DFT results

We ran r2SCAN with HSE06 band edges on a Te-site vacancy (V_Te) in rhombohedral Ba4Nb2O12Te (R3m) and found that its ZPL for capture of a valence-band hole (initial charge state -2) is 2.57 eV, its E_rel (h⁺ capture at q = -2) is 1.24 eV, its mean energy of the phonons coupled to hole capture by a centre of charge -2 is 70 meV, its S (Huang–Rhys, lower bound) for h⁺ capture at q = -2 is 17.8, its classical barrier for nonradiative hole capture in charge state -2 is 0.35 eV and its luminescence peak if a centre of charge -2 captures a hole radiatively is 1.33 eV.
We ran hybrid DFT (HSE06) on tetragonal copper tungsten selenide (Cu2WSe4) (P-42m) and found that its calculated energy band gap of an isolated layer is 2.05 eV.
We ran SCAN on orthorhombic Fe7Pt (Cmmm) ((010) plane strained biaxially by +2%) and found that its electronic density of states near the Fermi level (within about 0.2 eV) is 0.738 states/eV per atom, its spin polarization around the Fermi energy is -58.88 % and its maximum atom-resolved spin moment is 2.873 μ_B.
We ran DFT (r2SCAN) on monoclinic As2H4NO7Sc (P21/c) and found that its EFG V_zz (N) is -0.50 ×10²¹ V/m², its quadrupole asymmetry parameter for nitrogen is 0.66, its unsigned quadrupole coupling constant (QCC) of N is 0.247 MHz, its position of the highest-frequency peak in the nitrogen NQR spectrum is 0.226 MHz, its EFG V_zz (Sc) is 1.34 ×10²¹ V/m² and its quadrupole asymmetry parameter for scandium is 0.44.
When trigonal BaCu2GeS4 (P3121) (geometry optimized with r2SCAN) is calculated with LC-ωPBE, the calculated band gap is 7.16 eV. In the lab, it shows a band gap of 2.49 eV (UV-vis diffuse reflectance).
We ran r2SCAN+rVV10 on Pt(100) on BaNb2O6(021) (remark: this method failed a lab check: work of separation) and found that its interface separation energy is 0.83 J m⁻².
When CeHg2In3Cl6 (C2/m) is calculated with r2SCAN+U, the N(E_F) is 0.006 per eV per atom.
We ran DFT (r2SCAN) on a (111) slab of orthorhombic AuCaLaSi3 (Fmmm) and found that its surface energy is 0.95 J m⁻².